crystal  space group  theory  calculated Eg [eV]  experiment
rock-salt SnSe  Fm-3m  HSE06  0.00  SnSe (orthorhombic layered (GeS type), Pnma): band gap = 0.8 eV (single crystal, 300 K, optical reflectance)